{"compound": "orthorhombic LiSr2CuN2", "space_group": "#47", "method": "r²SCAN+rVV10", "cell volume per atom [Å3/atom]": 17.6}
{"compound": "tetragonal WGeSi", "space_group": "#129", "method": "PBEsol", "cell volume per atom [Å3/atom]": 14.1}
{"compound": "rhombohedral RbYS2", "space_group": "#166", "system": "biaxial ε∥ = -1%, (0001) plane", "method": "PBEsol", "cell volume per atom [Å3/atom]": 26.0, "experiment": "unstrained RbYS2 (R-3m): volume = 26.95 Å³/atom (302 K, diffraction)"}
{"compound": "orthorhombic CsFeO2", "space_group": "#64", "method": "r²SCAN+U", "cell volume per atom [Å3/atom]": 19.8}
{"compound": "tetragonal BaRu2Sb2", "space_group": "#139", "method": "r2SCAN", "cell volume per atom [Å3/atom]": 24.6}
{"compound": "zinc-blende BeS", "system": "under 6 GPa pressure", "method": "r²SCAN+D3(BJ)", "cell volume per atom [Å3/atom]": 13.6}
{"compound": "orthorhombic Cu2NiSn", "space_group": "#38", "method": "r2SCAN", "cell volume per atom [Å3/atom]": 13.5, "experiment": "Cu2NiSn (Fm-3m): volume = 13.26 Å³/atom (diffraction)"}
{"compound": "NiReO4", "space_group": "Cmmm", "method": "PBE", "cell volume per atom [Å3/atom]": 10.5}
{"compound": "cubic ZnS", "method": "PET-OMAD-S (machine-learned potential)", "cell volume per atom [Å3/atom]": 19.2, "experiment": "volume = 19.78 Å³/atom (diffraction)"}
{"compound": "tetragonal AgAu2", "space_group": "#140", "method": "PBE", "cell volume per atom [Å3/atom]": 19.0}
{"compound": "NaCl-type ThC", "method": "r²SCAN+rVV10", "cell volume per atom [Å3/atom]": 19.1}
{"compound": "cubic V2TcOs", "space_group": "#225", "method": "r2SCAN", "cell volume per atom [Å3/atom]": 13.6}